Computed values

r²SCAN+rVV10 gives Na₂TlSn₂Cl₇ in Imm2 a volume of 29 Å³/atom.
DFT (r2SCAN) gives Cu₄ZnAl in C2/m a volume of 12 Å³/atom.
rVV10 predicts that SnGeIn₂S₅ in R3m has a volume of 24 Å³/atom.
Experimentally, Ba3NiSb2O9 (P63mc) has a volume of 14.15 Å³/atom (diffraction). r²SCAN+D3 predicts that Ba3NiSb2O9 in P63mc has a volume of 14 Å³/atom.
Experiment gives unstrained TiCu2Al (Fm-3m) a volume of 13.66 Å³/atom (diffraction). EAM (force field) gives L21 TiCu₂Al (+0.8% (001) biaxial strain) a volume of 14 Å³/atom.
hybrid DFT (HSE06) predicts that Rb₂K₂BeAs₂ in R3̄m has a volume of 37 Å³/atom.
As measured, unstrained SiC (P3m1) has a volume of 10.33 Å³/atom (diffraction). Vashishta (force field) predicts that 36H-SiC in P3m1 (+1% biaxial strain in the (0001) plane) has a volume of 10 Å³/atom.
Experiment gives CsLu7S11 (Cmce) a volume of 25.13 Å³/atom (293 K, diffraction). r²SCANh gives CsLu₇S₁₁ in Cmce a volume of 25 Å³/atom.
DFT (LDA) gives Ni₆InSb in P6̄m2 a volume of 12 Å³/atom.
DFT (r2SCAN) predicts that Gd₂Pd₆Si in R3̄m has a volume of 18 Å³/atom.
SevenNet-0 (machine-learned potential) gives MgHf₃Ir₂NiIn₂ in Amm2 (remark: doubtful: it relaxed to a cell whose proportions differ from the given one's by over 8%) a volume of 18 Å³/atom.
DFT (r2SCAN) gives Zr₈O₁₅H₂ in Pmm2 a volume of 11 Å³/atom.
DFT (r2SCAN) predicts that PaZr in Pmmn has a volume of 24 Å³/atom.
r²SCAN+D3(BJ) gives Ti₈Si₅C in I4̄ a volume of 14 Å³/atom.
BEEF-vdW predicts that HfZrIn in P4/nmm (-2.4% (110) biaxial strain) has a volume of 23 Å³/atom.
DFT (r2SCAN) gives Ca(HSeO₃)₂·H₂O in P1̄ a volume of 12 Å³/atom.
DFT (LDA) gives SnMoSe4 in Cm (at 4 GPa) a volume of 20 Å³/atom.
When unstrained Sr2VO4 (I4/mmm) is measured, the volume is 13.22 Å³/atom (diffraction). MACE-MPA-0 (machine-learned potential) predicts that layered perovskite Sr₂VO₄ (+1.6% (100) biaxial strain) has a volume of 14 Å³/atom.
DFT (r2SCAN) predicts that Rb2PbCeO4 in P2/m has a volume of 19 Å³/atom.
DFT-PBEsol predicts that SnGe₆C in P3m1 ([0001] axis strained uniaxially by +0.75%) has a volume of 21 Å³/atom.
DFT (r2SCAN) gives Lu₅Ga₃O in I4/mcm a volume of 21 Å³/atom.
DFT (r2SCAN) gives HoPtF₇ in P2₁/c a volume of 14 Å³/atom.
DFT-PBEsol gives Sc₂InAlN₄ in P3m1 a volume of 13 Å³/atom.
PET-OMat-S (machine-learned potential) gives Zr2W2C3 in R-3m a volume of 13 Å³/atom.
DFT (r2SCAN) gives Ba2ZnB2S6 in C2/m a volume of 23 Å³/atom.
When YIn (Pm-3m) is measured, the volume is 27.65 Å³/atom (diffraction). optB88-vdW predicts that YIn in Cmcm has a volume of 28 Å³/atom.
BEEF-vdW gives TaWCSe₂ in P3m1 a volume of 18 Å³/atom.
DFT (r2SCAN) gives HfNb₂N in P4/nmm a volume of 15 Å³/atom.
DFT (LDA) gives GeSi₄C₅ in P3m1 a volume of 11 Å³/atom.
TPSS gives MgGeN2 in R3m (-0.5% uniaxial strain along [0001]) a volume of 12 Å³/atom.
r²SCAN+rVV10 predicts that HfTi₂GeO₈ in Cmmm has a volume of 11 Å³/atom.
r²SCAN+rVV10 gives C13H11CuN3O5S in P1 a volume of 10 Å³/atom.